When corundum-type V2O3 in R-3c is calculated with PBE+U, the longitudinal wave velocity v_l is 8.09 km s⁻¹, the speed of sound (shear) is 4.27 km s⁻¹ and the Debye temperature is 649 K. Experiment gives V2O3 (R-3c) a longitudinal speed of sound of 7.517 km/s (α-Al2O3 type (trigonal), single crystal, 273 K, Hill average, ultrasonic pulse), a transverse speed of sound of 4.058 km/s (α-Al2O3 type (trigonal), single crystal, 273 K, Hill average, ultrasonic pulse) and a Debye temperature of 625.2 K (α-Al2O3 type (trigonal), single crystal, 298 K, from elastic constants, from Hill average moduli, ultrasonic pulse).
When orthorhombic C10H10AuCl5N2 in Ibam is calculated with r2SCAN+rVV10, the cell volume per atom is 12.7 Å3/atom.
We ran r2SCAN with HSE06 band edges on a selenium atom occupying an arsenic lattice site in aktashite (Cu6Hg3As4S12) (site multiplicity 9, Wyckoff letter b, coordinates 0.17, 0.12, 0.99) (remark: further charges may be stable) and found that its no. of unpaired electrons for defect charge +1 is 0.00, its no. of unpaired electrons for defect charge 0 is 1, its no. of unpaired electrons for defect charge -1 is 0.00 and its no. of unpaired electrons for defect charge -3 is 0.00.
We ran r2SCAN+rVV10 on orthorhombic Ag1 Au1 Ba1 Se2 in Cmme and found that its 4p orbital population per Se atom (occupied states) is 5.1 and its occupied Se 4p band center relative to the valence band maximum is -3.03 eV.
When orthorhombic Ba1 Bi2 Pt1 in Cmcm is calculated with r2SCAN+rVV10, the optical reflectivity R at 450 nm is 44 %, the optical reflectivity R at 550 nm is 45 %, the optical reflectivity R at 633 nm is 48 % and the optical reflectivity R at 650 nm is 48 %.
When trigonal ordered SnS1.5Te0.5 in P-3m1 (-0.5% (0001) biaxial strain) is calculated with SevenNet-0+D3(BJ) (machine-learned potential), the lowest ω_opt(Γ) (< 0 if imaginary) is 44.00 cm⁻¹.
When a vacancy on the chlorine sublattice in triclinic Cl2 Re3 Se4 Tl1 in P-1 (2i site at (0.08, 0.92, 0.24)) is calculated with r2SCAN+rVV10 with HSE06 band edges, the 0–0 transition energy for hole capture starting from charge state 0 is 1.19 eV, the lattice relaxation energy for hole capture by the 0 charge state is 0.10 eV, the photoluminescence peak energy for radiative recombination of a valence-band hole with the defect in charge state 0 is 1.09 eV and the 300 K emission peak width (FWHM) for capture of a VBM hole by the 0 charge state is 0.17 eV.
When NiRhAs in P4/nmm is calculated with r2SCAN, the phonon energy at which the cumulative resistivity at 77 K reaches 50% of its total is 13 meV.
When ordered Hf0.5Zr0.5O2 in P21/c (evaluated at temperature T = 600 K) is calculated with r2SCAN, the median mean free path of heat carriers is 13 nm, the median phonon group velocity (heat-carrying modes) is 3.4 km s⁻¹ and the median phonon scattering time for heat-carrying modes is 4.2 ps.
When an orthorhombic AgCu2PS4 (010)/monoclinic As2Te3 (001) junction is calculated with r2SCAN+rVV10, the interface separation energy is 0.297 J/m², the shortest distance across the interface is 2.52 angstrom and the interface dipole Δ is 0.135 eV.
We ran r2SCAN+U+rVV10 on cubic Cl12 Cs4 In1 Mn3 in Im-3m and found that its separation of the two highest valence bands in the VBM spin channel is 2.18 eV.
When a sheet of GeS in P3m1 (5 layers) is calculated with r2SCAN+rVV10 (remark: doubtful: the smearing may have much effect on the result), the surface ionization energy is 6.32 eV. In the lab, GeS (orthorhombic (GeS-type, Pnma)) shows a surface ionisation energy of 5.7 eV (photoemission).
We ran r2SCAN+rVV10 shifted to the HSE06 gap on triclinic C32H28Cl2CuN4O2 in P-1 and found that its RI at 589 nm (vibration direction 39° from a) is 1.73, its principal refractive index at 589 nm (axis inclined 32° to c) is 1.96 and its RI at 589 nm (vibration direction 53° from a) is 2.03.
We ran r2SCAN on tetragonal Co2 K1 Se2 in I4/mmm and found that its maximum magnetic moment on an individual atom is 2.06 Bohr magnetons, its magnetization is 0.00 T and its energy gain of the FM state over the most stable alternative spin configuration is -2 meV per magnetic atom. Experiment gives it an ordered moment of 0.72 μB (single crystal, for Co, SQUID-VSM magnetisation).
When rhombohedral O12 P3 V1 Zr1 in R3c is calculated with r2SCAN, the electron band mass is 5.30 m0.
We ran r2SCAN on rhombohedral Fe9 Sc2 Y1 in R-3m and found that its zz component of the Y electric-field-gradient tensor in its principal axis system is 5.77 ×10²¹ V/m², its quadrupole asymmetry parameter for yttrium is 0.00, its zz component of the Sc electric-field-gradient tensor in its principal axis system is 0.51 ×10²¹ V/m², its quadrupole asymmetry parameter for scandium is 0.00, its size of the Sc NMR quadrupolar coupling C_Q is 2.72 MHz and its highest-frequency Sc NQR line is 0.582 MHz.
We ran r2SCAN+rVV10 on rhombohedral O3 Pb1 Si1 (0001) in R-3 and found that its surface ionization energy is 4.90 eV.
We ran PBEsol on trigonal Ca6 O1 Sn2 in P-3m1 (remark: without LO-TO splitting) and found that its highest-frequency Γ mode without LO–TO splitting is 301 cm⁻¹.
We ran r2SCAN with spin–orbit coupling on electrons in orthorhombic Ge1 Ru1 Se1 in Pmn21 (remark: The undoped crystal's own electrons and holes change the coefficient by 10 μV/K or more up to 10¹⁸ per cm³ at 600 K and up to 10¹⁹ at 900 K, and the second set's often at heavier doping and lower temperature too. Those values hang on the gap, and on giving electrons and holes the same relaxation time. r2SCAN usually makes a gap too narrow. HSE06 gives these bands a gap of 1.10 eV) and found that its thermoelectric power (TEP) at 300 K with doping of 1e+18 per cubic centimetre is -529 uV/K, its thermoelectric power (TEP) at 300 K with doping of 1e+19 per cubic centimetre is -334 uV/K, its thermoelectric power (TEP) at 300 K with doping of 1e+20 per cubic centimetre is -164 uV/K and its thermoelectric power (TEP) at 300 K with doping of 1e+21 per cubic centimetre is -51 uV/K.
We ran r2SCAN+rVV10 on NbSe2/1L-SnSe2 and found that its unrelaxed separation energy per unit area is 0.256 J/m², its height of the monolayer above the substrate surface is 3.385 angstrom, its work function Φ of the contact is 5.789 eV and its vacuum level shift on adding the 2D layer is -0.116 eV.
We ran PBEsol+DMFT on WFe2Ni in P4/mmm (-0.8% biaxial strain in the (001) plane) and found that its maximum long-time d-shell magnetic moment in the paramagnetic phase is 0.512 Bohr magnetons, its max. instantaneous d moment is 1.822 Bohr magnetons and its quasi-particle mass in units of the bare band mass is 1.682.
When orthorhombic Ge1 Ir1 O4 in Cmmm is calculated with r2SCAN, the Re(ε) at 633 nm is 4.1 and the optical dielectric constant (imaginary part, 633 nm) is 0.37.
We ran MACE-MPA-0 (machine-learned potential) on rhombohedral Al1 As4 Ga4 N1 in R3m (remark: without LO-TO splitting) and found that its highest-frequency Γ mode without LO–TO splitting is 635 cm⁻¹.
We ran r2SCAN+rVV10 on a TaN (10-11) [P-62m]/orthorhombic Ca3Ti2O7 (100) junction and found that its shortest distance across the interface is 1.90 angstrom and its interface dipole Δ is 2.48 eV.
When Ge1−xSnx (x = 0.125)/Si0.5625Ge0.34375Sn0.09375, pseudomorphic on Si0.25Ge0.75(001) is calculated with HSE06 with spin–orbit coupling, the barrier height for electrons going from Ge0.875Sn0.125 to Si0.5625Ge0.34375Sn0.09375 is -0.114 eV, the barrier height for holes going from Ge0.875Sn0.125 to Si0.5625Ge0.34375Sn0.09375 is 0.634 eV and the theoretical bandgap of Si0.5625Ge0.34375Sn0.09375 is 0.859 eV.
When orthorhombic Br2 Cl1 Rb3 in Immm is calculated with r2SCAN+rVV10, the valence-band separation E_v1 − E_v2 is 0.00 eV.
When tetragonal Mg4 Zn5 Zr1 (110) in P4/mmm (9.1 Å thick film) is calculated with r2SCAN+D3(BJ), the mean density of states in a window of roughly ±0.2 eV centred on E_F is 0.432 states/eV per atom.
When orthorhombic Se4 Sn3 in Cmmm is calculated with r2SCAN+rVV10, the magnetic moment per atom is 0.00 μB/atom.
We ran r2SCAN+U on monoclinic O12 Tm5 V2 in C2/m and found that its enthalpy of formation is -3.60 eV/atom.
We ran r2SCAN+rVV10 on Fm-3m Pt(100) on Pnma CaTiO3(010) and found that its shortest distance across the interface is 2.05 angstrom and its interface dipole Δ is 0.978 eV.
When Y2Pd5Cu in Pbam is calculated with r2SCAN, the average interband ε₂ between 800 and 2500 nm is 5.2.
We ran r2SCAN+rVV10 on monoclinic Ag1 Au1 Ba4 I2 in P2/m and found that its mean Bader charge on barium atoms is 1.23 e, its mean Bader charge on silver atoms is -1.47 e, its mean Bader charge on gold atoms is -1.67 e and its mean Bader charge on iodine atoms is -0.88 e.